Laboratory data

As measured, NbAs2 (C2/m, Z = 4, 295 K, diffraction) is found to have a unit-cell volume of 216.1 Å³.
As measured, C6H3NOS (P21/c, Z = 4, 171 K, diffraction) is found to have a unit-cell volume of 550.6 Å³.
UTl3 (Pm-3m, 4 atoms per cell, diffraction) was studied experimentally, and its unit-cell volume equals 103 Å³.
CeOs4P12 (Im-3, Z = 2, X-ray diffraction) was studied experimentally, and its unit-cell volume equals 524.1 Å³.